First-principles data

Q: What does PET-MAD-S 1.6 (machine-learned potential) give for the magnesium scandium aluminum oxide Mg2Sc3AlO8 (space group R-3m)?
A: The transverse speed of sound in a polycrystal is 4.883 km/s and the elastic Debye temperature is 721.1 K.

Q: What does r²SCAN give for copper pyrovanadate (Cu2V2O7) (space group C2/c)?
A: The energy of formation is -1.83 eV per atom.

Task: estimate the HSE06 result for Co2Ge3O8 (space group C2/m).
Answer: sizes of the largest moments within atomic spheres (Co) 2.57 μB

Task: estimate the r²SCAN result for the sodium neptunium vanadium sulfide Na3NpV2S6 (space group C2/m).
Answer: effective density of valence states at 300 K 1.2e+20 per cm³, distance to the next valence band of its spin 0.01 eV and distance to the valence top of the other spin 1.27 eV

Q: What does r²SCAN+rVV10 give for C12H14N2O4SZn (space group P-1)?
A: The hole mass (along a) is 4.5 m_e.

Q: What does r²SCAN give for CaV2O4 (space group I41/a)?
A: The volume is 11.4 Å³ per atom.
Experiment gives CaV2O4 (Pnma) a volume of 10.54 Å³/atom (diffraction).

Task: estimate the r²SCAN shifted to the HSE06 gap result for the sodium ruthenium nitride Na4RuN3 (space group Cc).
Answer: theoretical onset above band gap 0.06 eV, onset of direct absorption at 10 per μm 1.82 eV, direct absorption at 589 nm 2.6 per μm and efficiency of an ideal solar cell 0.5 μm thick by direct absorption 17.9 %

Q: What does r²SCAN give for intermetallic PdAuBi (space group Cmcm)?
A: The elastic constant (C11) is 117 GPa, the elastic constant (C12) is 105 GPa, the elastic constant (C13) is 89.3 GPa, the elastic constant (C22) is 98.9 GPa, the elastic constant (C23) is 82.2 GPa and the elastic constant (C33) is 197 GPa.

Q: What does r²SCAN give for Y2Ir2Ga3 (space group C2/m)?
A: The reflectance (450 nm) is 42 %, the reflectance (550 nm) is 46 %, the reflectance (633 nm) is 50 % and the reflectance (650 nm) is 51 %.

Q: What does r²SCAN shifted to the HSE06 gap give for the lead magnesium cadmium oxide PbMgCdO4 (space group Imma)?
A: The theoretical onset above band gap is 0.17 eV, the onset of direct absorption at 10 per μm is 3.00 eV, the direct absorption at 589 nm is 0.14 per μm and the efficiency of an ideal solar cell 0.5 μm thick by direct absorption is 17.4 %.

Task: estimate the r²SCAN result for intermetallic Sc3Zn2Ga4 (space group C2/m).
Answer: unscreened plasma energy of free electrons 4.48 eV, least unscreened plasma energy over polarisations 4.13 eV, lowest plasmon 14.57 eV, sunlight absorbed by an opaque piece 46 %, daylight through a 10 nm film 26 % and width of hyperbolic range 0.00 eV

Q: What does r²SCAN with spin–orbit coupling give for electrons in the conduction band of yttrium silver tin selenide YAgSn2Se4 (space group P2/m) (remark: The undoped crystal's own electrons and holes change the coefficient by 10 μV/K or more up to 10¹⁸ per cm³ at 600 K and up to 10¹⁹ at 900 K, and the second set's often at heavier doping and lower temperature too. Those values, of which some even have their sign reversed, hang on the gap, and on giving electrons and holes the same relaxation time. r2SCAN usually makes a gap too narrow. HSE06 gives these bands a gap of 0.90 eV)?
A: The Seebeck coefficient at 300 K (doping 1e+18 per cm³) is -492 μV/K, the Seebeck coefficient at 300 K (doping 1e+19 per cm³) is -308 μV/K, the Seebeck coefficient at 300 K (doping 1e+20 per cm³) is -168 μV/K and the Seebeck coefficient at 300 K (doping 1e+21 per cm³) is -54 μV/K.

Q: What does r²SCAN give for amorphous ZrO2 with an IrPb metal gate (remark: a learned potential made the glass; this method failed a lab check: effective work function on HfO₂)?
A: The effective work function is 4.110 eV.

Q: What does r²SCAN give for the yttrium vanadium silicide YVSi (space group P4/nmm)?
A: The resistivity times mean free path along worst axis is 53.4 ×10⁻¹⁶ Ω m² and the spin polarisation of current is 33 %.

Q: What does r²SCAN give for intermetallic Zr11Co4Ga9 (space group Cmmm)?
A: The states at the Fermi level per eV per atom of its element (Zr 4d) is 0.53, the states at the Fermi level per eV per atom of its element (Co 3d) is 0.52, the states at the Fermi level per eV per atom of its element (Ga 4s) is 0.016 and the states at the Fermi level per eV per atom of its element (Ga 4p) is 0.14.

Q: What does PBEsol give for intermetallic ScRhFeCd (space group F-43m)?
A: The lowest optical phonon at the zone centre (negative if imaginary) is 136.2 cm⁻¹.

Q: What does r²SCAN give for intermetallic Ni3Pt (space group Pnma)?
A: The plasma frequency is 5.06 eV, the rms Fermi velocity is 3.97 ×10⁵ m/s, the resistivity times mean free path is 9.74 ×10⁻¹⁶ Ω m², the lowest plasma frequency is 4.49 eV, the highest plasma frequency is 5.44 eV and the resistivity times mean free path along best axis is 8.42 ×10⁻¹⁶ Ω m².

Q: What does r²SCAN give for Np2PuO6 (space group Immm)?
A: The theoretical least direct gap is 0.62 eV and the theoretical band gap with spin-orbit coupling is 0.51 eV.

Q: What does r²SCAN+rVV10 give for La2Sn2O7 (100) (Fd-3m) on top of Ba3SiO5 (001) (I4/mcm)?
A: The work of separation is 1.98 J/m² and the shortest distance across is 2.10 Å.

Q: What does r²SCAN give for Sr2AgPtO6 (space group P21/c)?
A: The electrons per atom (filled shells, Ag 4d) is 9.3, the band centre from the Fermi level (filled shells, Ag 4d) is -3.62 eV, the electrons per atom (filled shells, Pt 5d) is 7.2, the band centre from the Fermi level (filled shells, Pt 5d) is -4.97 eV, the electrons per atom (filled shells, O 2p) is 5.0 and the band centre from the Fermi level (filled shells, O 2p) is -2.68 eV.

Task: estimate the r²SCAN with HSE06 band edges result for interstitial Si in reidite (ZrSiO4) (space group I41/a) (in the growth that favours it most) (remark: further charges may be stable).
Answer: formation energy with Fermi level at valence band top (charge +4) -9.68 eV, formation energy with Fermi level at valence band top (charge +3) -5.30 eV, formation energy with Fermi level at valence band top (charge +2) -1.34 eV, formation energy with Fermi level at valence band top (charge +1) 3.55 eV and formation energy with Fermi level at valence band top (charge 0) 8.14 eV

Q: What does Eliashberg theory (on r²SCAN's linear response, with PBEsol's spin-orbit correction) give for Hf2Zr2O (space group P4/mmm)?
A: The Sommerfeld coefficient γ in r2SCAN, with any correction for spin-orbit coupling is 11.05 mJ/(mol K²), the superconducting temperature by anisotropic Eliashberg theory in r2SCAN, with any correction for spin-orbit coupling is 0.5 K, the electron-phonon coupling λ is 0.42, the superconducting temperature by isotropic Eliashberg theory is 0.4 K, the London penetration depth without defects in r2SCAN, with any correction for spin-orbit coupling is 52 nm and the coherence length without defects in r2SCAN, with any correction for spin-orbit coupling is 1153 nm.

Q: What does HSE06 give for Ba2InO3I (space group P4/nmm)?
A: The theoretical least direct gap is 2.97 eV, the theoretical band gap with spin-orbit coupling is 2.61 eV and the theoretical least direct gap with spin-orbit coupling is 2.61 eV.

Q: What does r²SCAN give for Ca6PS4 (space group Cmcm)?
A: The bulk over shear modulus is 1.52, the longitudinal sound speed is 6.33 km/s, the transverse sound speed is 3.75 km/s, the mean sound speed is 4.15 km/s, the Debye temperature is 426 K and the minimum lattice thermal conductivity is 0.91 W/(m K).